DFT results

Calculations on hexagonal PdFe3 (No. 194) with r²SCAN yield a largest atomic moment of 3.09 μB, a magnetisation of 2.07 T, a size of the spin polarisation at Fermi level of 67 % and a lead of parallel spins over the best other order of 62 meV per magnetic atom.

With r²SCAN, we obtain for xenotime-type GdAsO4 a largest atomic moment of 6.88 μB, a magnetisation of 0.00 T and a lead of parallel spins over the best other order of -1 meV per magnetic atom.

With r²SCAN+rVV10, we obtain for monoclinic FeAgK2I6 (No. 14) a largest atomic moment of 3.83 μB, a magnetisation of 0.00 T and a lead of parallel spins over the best other order of -30 meV per magnetic atom.

Calculations on monoclinic CrCuF6 (No. 14) with r²SCAN+U yield a largest atomic moment of 2.27 μB, a magnetisation of 0.00 T and a lead of parallel spins over the best other order of -104 meV per magnetic atom.

With r²SCAN, we obtain for hexagonal Ru3CrY2 (No. 194) a largest atomic moment of 2.89 μB, a magnetisation of 0.00 T, a size of the spin polarisation at Fermi level of 0.0 % and a lead of parallel spins over the best other order of -36 meV per magnetic atom.

Experiment gives MnO2 (rutile, P42/mnm) an ordered moment of 2.34 μB (for Mn, neutron scattering). Calculations on monoclinic MnO2 (No. 10) with r²SCAN+U yield a largest atomic moment of 2.70 μB, a magnetisation of 0.59 T and a lead of parallel spins over the best other order of -18 meV per magnetic atom.

Calculations on L21 AlFeNi2 with r²SCAN yield a largest atomic moment of 3.09 μB, a magnetisation of 0.94 T and a size of the spin polarisation at Fermi level of 63 %.

In the lab, NiMoO4 (C2/m) shows an ordered moment of 1.45 μB (for Ni, 1.5 K, neutron powder diffraction). With r²SCAN+U, we obtain for NiMoO4 (C2/m) (remark: the magnetic order is undecided) a largest atomic moment of 1.71 μB, a magnetisation of 0.30 T and a lead of parallel spins over the best other order of 0.0 meV per magnetic atom.

Calculations on orthorhombic CrMnBeS4 (No. 62) with r²SCAN yield a largest atomic moment of 3.76 μB, a magnetisation of 0.69 T, a size of the spin polarisation at Fermi level of 100 % and a lead of parallel spins over the best other order of 40 meV per magnetic atom.

Calculations on Ba2NiNbO6 (R-3m) with r²SCAN yield a largest atomic moment of 1.67 μB, a magnetisation of 0.00 T and a lead of parallel spins over the best other order of -1 meV per magnetic atom.

Calculations on cubic PtFe3H (No. 221) with r²SCAN yield a largest atomic moment of 2.71 μB, a magnetisation of 1.93 T, a size of the spin polarisation at Fermi level of 67 % and a lead of parallel spins over the best other order of 102 meV per magnetic atom.

With r²SCAN, we obtain for double perovskite MoNiLa2O6 a largest atomic moment of 1.59 μB, a magnetisation of 0.00 T and a lead of parallel spins over the best other order of -31 meV per magnetic atom.

Calculations on trigonal Fe3CoKO7 (No. 143) with PBE+U yield a largest atomic moment of 3.78 μB, a magnetisation of 0.00 T and a lead of parallel spins over the best other order of -253 meV per magnetic atom.

Calculations on monoclinic CoBa2SbO6 (No. 15) with r²SCAN+U yield a largest atomic moment of 2.97 μB, a magnetisation of 0.00 T and a lead of parallel spins over the best other order of -57 meV per magnetic atom.

Experiment gives Au2Mn (I4/mmm) an ordered moment of 3.04 μB (tetragonal, for Mn, 290 K) and a saturation moment per atom of 1.13 μB (tetragonal, in a saturating field, field-induced ferromagnetic state, fields up to 300 kOe, pulsed-field magnetization). Calculations on tetragonal Au2Mn (No. 139) with r²SCAN (remark: the magnetic order is undecided) yield a largest atomic moment of 4.15 μB, a magnetisation of 0.98 T, a size of the spin polarisation at Fermi level of 14 % and a lead of parallel spins over the best other order of 2 meV per magnetic atom.

Calculations on cubic RuMn3 (No. 225) with r²SCAN yield a largest atomic moment of 3.73 μB, a magnetisation of 0.88 T, a size of the spin polarisation at Fermi level of 13 % and a lead of parallel spins over the best other order of -323.7 meV per magnetic atom.

Calculations on KBaCo2O4 (I-4) with r²SCAN+U yield a largest atomic moment of 2.79 μB, a magnetisation of 0.10 T and a lead of parallel spins over the best other order of -117 meV per magnetic atom.

Calculations on monoclinic Co4O9P2Cl (No. 9) with r²SCAN+U yield a largest atomic moment of 2.74 μB, a magnetisation of 0.00 T and a lead of parallel spins over the best other order of -49 meV per magnetic atom.

Calculations on UIr2B2C (I4/mmm) with r²SCAN yield a largest atomic moment of 1.98 μB, a magnetisation of 0.31 T, a size of the spin polarisation at Fermi level of 61 % and a lead of parallel spins over the best other order of 5 meV per magnetic atom.

With r²SCAN, we obtain for orthorhombic IrPtO4 (No. 65) (remark: the magnetic order is undecided) a largest atomic moment of 0.38 μB, a magnetisation of 0.00 T, a size of the spin polarisation at Fermi level of 0.0 % and a lead of parallel spins over the best other order of -2.7 meV per magnetic atom.

With r²SCAN+rVV10, we obtain for orthorhombic CuEuCl4 (No. 70) a largest atomic moment of 6.53 μB, a magnetisation of 0.47 T and a size of the spin polarisation at Fermi level of 100 %.

Calculations on Li2AgF4 (P21/c) with r²SCAN yield a largest atomic moment of 0.50 μB, a magnetisation of 0.00 T and a lead of parallel spins over the best other order of -64.1 meV per magnetic atom.

With r²SCAN+U, we obtain for monoclinic FeS2O7 (No. 5) a largest atomic moment of 3.50 μB, a magnetisation of 0.00 T and a lead of parallel spins over the best other order of -3 meV per magnetic atom.

With r²SCAN, we obtain for monoclinic Eu2Ge2O7 (No. 12) a largest atomic moment of 5.94 μB.

With r²SCAN, we obtain for RuHgZn2 (Fm-3m) a largest atomic moment of 0.67 μB, a magnetisation of 0.00 T, a size of the spin polarisation at Fermi level of 0.0 % and a lead of parallel spins over the best other order of -14.9 meV per magnetic atom.

Experimentally, MnO (phase not stated) has an ordered moment of 4.58 μB (for Mn, type-II antiferromagnetic phase). With GGA-PBE, we obtain for wurtzite MnO a largest atomic moment of 3.67 μB, a magnetisation of 0.00 T and a lead of parallel spins over the best other order of -347 meV per magnetic atom.

Calculations on orthorhombic PtFeMn4 (No. 65) with r²SCAN yield a largest atomic moment of 3.80 μB, a magnetisation of 0.00 T, a size of the spin polarisation at Fermi level of 0.0 % and a lead of parallel spins over the best other order of -208 meV per magnetic atom.

Measurements on CrCa2SbO6 (P21/c) find an ordered moment of 2.564 μB (for Cr, 2 K, neutron powder diffraction) and a saturation moment per atom of 0.236 μB (powder, 5 K, magnetometry). Calculations on trigonal CrCa2SbO6 (No. 163) with r²SCAN+U yield a largest atomic moment of 2.51 μB, a magnetisation of 0.00 T and a lead of parallel spins over the best other order of -1 meV per magnetic atom.

With r²SCAN+rVV10, we obtain for trigonal Sn2InMnTe2 (No. 164) a largest atomic moment of 4.29 μB, a magnetisation of 0.00 T and a lead of parallel spins over the best other order of -223 meV per magnetic atom.

Calculations on monoclinic Al3CrO8H4 (No. 6) with r²SCAN+rVV10 yield a largest atomic moment of 2.40 μB, a magnetisation of 0.00 T and a lead of parallel spins over the best other order of -3 meV per magnetic atom.

Calculations on cubic Ni2RbCsF6 (No. 225) with HSE yield a largest atomic moment of 1.77 μB, a magnetisation of 0.00 T and a lead of parallel spins over the best other order of -52 meV per magnetic atom.

Calculations on orthorhombic V4Nb5S (No. 38) with r²SCAN yield a largest atomic moment of 1.43 μB, a magnetisation of 0.00 T, a size of the spin polarisation at Fermi level of 0.0 % and a lead of parallel spins over the best other order of -44 meV per magnetic atom.